Computed values

PBEsol ΔSCF, scaled to measurement predicts that GdLuO$_{3}$ (No. 148) has a predicted lowest Ce³⁺ 4f → 5d excitation energy of 3.24 eV.
r²SCAN+U ΔSCF, scaled to measurement gives Sr$_{2}$PoTe (No. 129) a predicted lowest Ce³⁺ 4f → 5d excitation energy of 2.70 eV.